Comparing methods with experiment: formation energy

Cs2NpO4 (I4/mmm). Calculations give -2.748 eV/atom with r2SCAN+rVV10, -2.701 eV/atom with r2SCAN and -2.649 eV/atom with r2SCAN+U. Measurements give -1788.1 kJ/mol, or -2.6475 eV/atom (formation enthalpy, 298.15 K).

ottemannite (Sn2S3) (Pnma). Calculations give -0.491 eV/atom with r2SCAN and -0.41 eV/atom with PBE. Measurements give -63 kcal/mol, or -0.546 eV/atom (formation enthalpy, 298 K), -263.59 kJ/mol, or -0.54639 eV/atom (formation enthalpy, 298 K) and -263.6 kJ/mol, or -0.5464 eV/atom (formation enthalpy, orthorhombic, 298 K).

CaCrO4 (I41/amd). Calculations give -2.167 eV/atom with rMS-RPBEl, -2.696 eV/atom with LDA, -2.529 eV/atom with r2SCAN, -2.312 eV/atom with TPSS, -2.194 eV/atom with HSE06, -2.405 eV/atom with PBE, -2.452 eV/atom with PBEsol and -2.228 eV/atom with HSE06+D3. Experiment gives -1379 kJ/mol, or -2.382 eV/atom (formation enthalpy, tetragonal) and -337.1 kcal/mol, or -2.436 eV/atom (formation enthalpy).

AlF3 (R32). Calculations give -3.711 eV/atom with r2SCAN. Measurements give -1510.4 kJ/mol, or -3.9136 eV/atom (formation enthalpy, D0_14 type, 298 K).

YZn2 (Imma). Calculations give -0.432 eV/atom with HSE06, -0.451 eV/atom with r2SCAN+rVV10, -0.44 eV/atom with the RPA on formation and cohesion (on PBEsol's orbitals), -0.453 eV/atom with r2SCAN, -0.421 eV/atom with PBEsol, -0.417 eV/atom with SevenNet-0 (machine-learned potential), -0.418 eV/atom with PBE and -0.42 eV/atom with the RPA on formation and cohesion (on r2SCAN's orbitals). In the lab it is -143.8 kJ/mol, or -0.4968 eV/atom (formation enthalpy, powder, 298 K, zinc vapour pressure by dew point).

KCuCl3 (P21/c). Calculations give -1.149 eV/atom with PBE. Measurements give -667 kJ/mol, or -1.38 eV/atom (formation enthalpy, single crystal, 298.15 K).

B2 TiCo (Pm-3m). Calculations give -0.411 eV/atom with PW91, -0.436 eV/atom with revPBE+D3, -0.46 eV/atom with HSE06, -0.483 eV/atom with MS2, -0.408 eV/atom with r2SCAN, -0.413 eV/atom with rev-vdW-DF2, -0.411 eV/atom with PBEsol and -0.402 eV/atom with PBE. Measurements give -82.6 kJ/mol, or -0.428 eV/atom (formation enthalpy, 298 K, direct synthesis calorimetry).

smithsonite (ZnCO3). Calculations give -1.539 eV/atom with optB86b-vdW, -1.53 eV/atom with vdW-DF2, -1.516 eV/atom with PBE0, -1.504 eV/atom with PBEsol, -1.556 eV/atom with vdW-DF3-opt2, -1.403 eV/atom with PBE, -1.574 eV/atom with r2SCAN and -1.51 eV/atom with HSE06. In the lab it is -820 kJ/mol, or -1.7 eV/atom (formation enthalpy, powder, 298.15 K, DSC heat of decarbonation) and -818.7 kJ/mol, or -1.697 eV/atom (formation enthalpy, powder, 298.15 K, solubility measurements combined with a published standard entropy).

Ba2Si3O8 (P21/c). Calculations give -3.022 eV/atom with PBEsol, -3.201 eV/atom with r2SCAN, -3.241 eV/atom with r2SCAN+rVV10, -3.061 eV/atom with SevenNet-0+D3(BJ) (machine-learned potential), -3.264 eV/atom with r2SCAN0 and -3.078 eV/atom with HSE06. In the lab it is -1000.2 kcal/mol, or -3.3364 eV/atom (formation enthalpy, 298 K), -4194 kJ/mol, or -3.344 eV/atom (formation enthalpy, 298 K, calorimetry), -965.4 kcal/mol, or -3.22 eV/atom (formation enthalpy, 298 K) and -1002.5 kcal/mol, or -3.3439 eV/atom (formation enthalpy, 298 K).

Ba2YCu3O7 (Pmmm). Calculations give -2.149 eV/atom with LDA, -1.654 eV/atom with RPBE, -2.022 eV/atom with optB86b-vdW, -1.813 eV/atom with PBE, -1.929 eV/atom with MS2, -2.057 eV/atom with r2SCAN, -2.089 eV/atom with r2SCAN+U and -1.906 eV/atom with PBEsol. Measurements give -2660 kJ/mol, or -2.12 eV/atom (formation enthalpy, solution calorimetry).

CaZn2 (Imma). Calculations give -0.283 eV/atom with PBEsol, -0.228 eV/atom with revTPSS, -0.305 eV/atom with OFR2, -0.257 eV/atom with PBE0, -0.318 eV/atom with r2SCAN, -0.318 eV/atom with LDA, -0.377 eV/atom with optB88-vdW and -0.261 eV/atom with HSE06. In the lab it is -22.5 kcal/mol, or -0.325 eV/atom (formation enthalpy, 298 K).

antifluorite Mg2Sn. Calculations give -0.238 eV/atom with LDA, -0.253 eV/atom with PBE0, -0.256 eV/atom with HSE06+D3, -0.263 eV/atom with r2SCAN+D3, -0.218 eV/atom with PBEsol, -0.191 eV/atom with PBE, -0.26 eV/atom with r2SCAN and -0.244 eV/atom with HSE06. Experiment gives -76.57 kJ/mol, or -0.2645 eV/atom (formation enthalpy), -18.3 kcal/mol, or -0.265 eV/atom (formation enthalpy, 298 K) and -78 kJ/mol, or -0.27 eV/atom (formation enthalpy, calcium fluoride structure).

Ni2SiO4 olivine. Calculations give -2.035 eV/atom with r2SCAN+U+rVV10, -2.05 eV/atom with r2SCAN+U, -1.956 eV/atom with r2SCAN and -2.115 eV/atom with HSE06. In the lab it is -1397 kJ/mol, or -2.068 eV/atom (formation enthalpy, olivine, 298.15 K, combined solution calorimetry and phase equilibria).

BaSi2 (Pnma). Calculations give -0.346 eV/atom with rev-vdW-DF2, -0.354 eV/atom with PET-OMat-S+D3(BJ) (machine-learned potential), -0.381 eV/atom with PBEsol, -0.47 eV/atom with PET-MAD-S 1.6 (machine-learned potential), -0.349 eV/atom with PET-OMat-S (machine-learned potential) and -0.455 eV/atom with r2SCAN. Experiment gives -36.6 kcal/mol, or -0.529 eV/atom (formation enthalpy, 298 K) and -140 kJ/mol, or -0.484 eV/atom (formation enthalpy, powder, Knudsen effusion vapour pressures).

AlB2-type UB2. Calculations give -0.616 eV/atom with vdW-DF-cx, -0.558 eV/atom with LDA, -0.698 eV/atom with HSE06, -0.597 eV/atom with r2SCAN, -0.716 eV/atom with PBE0, -0.628 eV/atom with r2SCAN+rVV10, corrected for spin-orbit coupling, -0.587 eV/atom with PBE and -0.602 eV/atom with PET-OMATPES (a learned potential that was trained on r2SCAN), at its own relaxed structure and not DFT's. In the lab it is -39.3 kcal/mol, or -0.568 eV/atom (formation enthalpy, 298 K) and -161.5 kJ/mol, or -0.5579 eV/atom (formation enthalpy, 298 K).

pyrite-type PtAs2. Calculations give -0.531 eV/atom with SevenNet-l3i5 (machine-learned potential), -0.515 eV/atom with PBE, -0.595 eV/atom with PET-MAD-S 1.6 (machine-learned potential), -0.567 eV/atom with LDA, -0.424 eV/atom with BEEF-vdW, -0.592 eV/atom with r2SCAN, -0.55 eV/atom with PBEsol and -0.653 eV/atom with HSE06. In the lab it is -176 kJ/mol, or -0.607 eV per atom (formation enthalpy, at 298 K, from decomposition pressures by torsion effusion) and -175.7 kJ/mol, or -0.6071 eV/atom (formation enthalpy, powder, 298 K, torsion effusion decomposition pressures).